Within hybrid DFT (HSE06), Ba2RhO4 (I41/acd) is found to have a calculated band gap of 0.00 eV.

Within r2SCAN+SOC, ZrCuSiAs-type LaZnAsO (remark: The undoped crystal's own electrons and holes change the coefficient by 10 μV/K or more up to 10¹⁸ per cm³ at 900 K, and the second set's often at heavier doping and lower temperature too. Those values hang on the gap, and on giving electrons and holes the same relaxation time. r2SCAN usually makes a gap too narrow. HSE06 gives these bands a gap of 1.21 eV) is found to have a undoped conductivity over relaxation time (a, 600 K) of 0.0031 ×10¹⁸ per Ω m s, a undoped conductivity over relaxation time (a, 900 K) of 0.076 ×10¹⁸ per Ω m s, a undoped conductivity over relaxation time (c, 600 K) of 0.00043 ×10¹⁸ per Ω m s and a undoped conductivity over relaxation time (c, 900 K) of 0.0091 ×10¹⁸ per Ω m s.

Within PET-OMat-S (machine-learned potential), intermetallic Zr4MoAl3 (I4/mmm) is found to have a bulk modulus of 111 GPa.

Within DFT (r2SCAN), the (102) face of intermetallic IrIn6 (P4/mmm) is found to have a surface energy of 0.50 J/m².

Ca4La2As3O2 (I4/mmm) was studied in DFT (r2SCAN), where its plasma frequency equals 2.07 eV, its rms Fermi velocity equals 3.64 ×10⁵ m/s, its resistivity times mean free path equals 44.8 ×10⁻¹⁶ Ω m², its lowest plasma frequency equals 0.13 eV, its highest plasma frequency equals 2.53 eV and its resistivity times mean free path along best axis equals 29.9 ×10⁻¹⁶ Ω m².

intermetallic PdAuAgIn (I-4m2) was studied in DFT (r2SCAN), where its lattice constant a equals 4.227 Å, its lattice constant c equals 7.790 Å, its density equals 12.55 g/cm³, its mean distance to the nearest neighbour equals 2.874 Å and its shortest distance between two atoms equals 2.874 Å.

As measured, Ga2AlN3 (alloy, P63mc) has a band gap of 4.09 eV (film, photoluminescence peak). Within DFT (LDA), Ga2AlN3 (gallium aluminum nitride) (I-4m2) ((110) in-plane biaxial strain of -1.5%) is found to have a calculated smallest direct gap of 2.588 eV.

ThRu4As12 (thorium ruthenium arsenide) (Im-3) was studied in DFT (r2SCAN), where its field gradient's asymmetry (As) equals 0.31, its quadrupole coupling size (As) equals 117 MHz and its highest NQR line (As) equals 59.5 MHz.

BaZnPF (P4/nmm) was studied in r2SCAN+SOC (remark: The undoped crystal's own electrons and holes change the coefficient by 10 μV/K or more up to 10¹⁸ per cm³ at 600 K and up to 10¹⁹ at 900 K, and the second set's often at heavier doping and lower temperature too. Those values hang on the gap, and on giving electrons and holes the same relaxation time. r2SCAN usually makes a gap too narrow. HSE06 gives these bands a gap of 1.19 eV), where its undoped conductivity over relaxation time (600 K) equals 0.010 ×10¹⁸ per Ω m s and its undoped conductivity over relaxation time (900 K) equals 0.17 ×10¹⁸ per Ω m s.

Within DFT (r2SCAN), intermetallic NbWMoCr (F-43m) is found to have a reflectance (450 nm) of 59 %, a reflectance (550 nm) of 56 %, a reflectance (633 nm) of 56 % and a reflectance (650 nm) of 56 %.

Within r2SCAN+rVV10 with HSE06 band edges, the Sb self-interstitial in ordered GaSb0.5As0.5 (I-42d) (defect formation energy minimized over growth conditions) is found to have a formation energy with Fermi level in mid gap of 3.80 eV.

FeNb4S8 (C2/m) was studied in r2SCAN+rVV10, where its mean Bader charge (Fe) equals 1.06 e, its mean Bader charge (Nb) equals 1.61 e and its mean Bader charge (S) equals -0.94 e.

Within r2SCAN+U, Zn2Cr3O8 (zinc chromium oxide) (P63mc) (T/K = 600) is found to have a lattice thermal conductivity of 3.9 W/(m K), an isotopically pure lattice thermal conductivity of 4.0 W/(m K), a lattice thermal conductivity in 100 nm grains of 3.2 W/(m K), a lattice thermal diffusivity of 1.1 mm²/s, an isochoric heat capacity of 3.67 MJ/(m³ K) and a heat capacity weighted anharmonic linewidth percent of frequency of 4.0.

When ZnRh2O4 (Fd-3m) is measured, the optical gap is 2.1 eV (absorption onset, p-type) and the band gap is 2.2 eV (spinel, approximate value). Within hybrid DFT (HSE06), ZnRh2O4 (Fd-3m) is found to have a calculated least direct gap of 2.92 eV and a calculated band gap with spin-orbit coupling of 2.94 eV.

LiTl2NbS4 (lithium thallium niobium sulfide) (Fddd) was studied in r2SCAN+rVV10, where its energy of formation equals -0.92 eV per atom.

intermetallic Pt7Cu3 (C2/m) was studied in DFT (r2SCAN), where its energy of formation equals -0.13 eV per atom.

Within DFT (r2SCAN), LiHfPd6 (P4/mmm) is found to have a states at the Fermi level of 0.83 per eV per atom.

intermetallic Sr3AuSn3Bi2 (P-62m) was studied in r2SCAN+rVV10, where its resistivity times mean free path along worst axis equals 25.7 ×10⁻¹⁶ Ω m².

In the lab, NdVO4 (I41/amd) shows a = 7.329, c = 6.436 Å (zircon). NdVO4 (I41/amd) was studied in BLYP, where its lattice constant a equals 7.493 Å and its lattice constant c equals 6.534 Å.

The O 1s core level of ZrSn(PO4)2 (C2/m) was studied in hybrid DFT (HSE06), where its binding energy from the valence band top equals 528.38 eV.

Tm3U2O10 (thulium uranium oxide) (C2/m) was studied in r2SCAN+U, where its electron density of states mass equals 3.4 m_e, its effective density of conduction states at 300 K equals 1.6e+20 per cm³, its distance to the next conduction band of its spin equals 0.54 eV, its distance to the conduction bottom of the other spin equals 0.93 eV, its hole mass equals 8.7 m_e and its hole density of states mass equals 12 m_e.

ReB2-type tungsten diboride was studied in DFT (r2SCAN) (remark: metallic, and in good metals electrons carry most of the heat), where its bulk over shear modulus equals 1.18, its longitudinal sound speed equals 7.60 km/s, its transverse sound speed equals 4.80 km/s, its mean sound speed equals 5.28 km/s, its Debye temperature equals 742 K and its minimum lattice thermal conductivity equals 2.1 W/(m K).

Within DFT (r2SCAN), intermetallic Mg4NiSn (Immm) is found to have a mean Bader charge (Mg) of 1.45 e, a mean Bader charge (Ni) of -2.91 e and a mean Bader charge (Sn) of -2.89 e.

Within HSE06+SOC, Cu2ZnSiTe2Se2 (C2) is found to have a undoped Seebeck coefficient with scattering by density of states (600 K) of -935 μV/K and a undoped Seebeck coefficient with scattering by density of states (900 K) of -621 μV/K.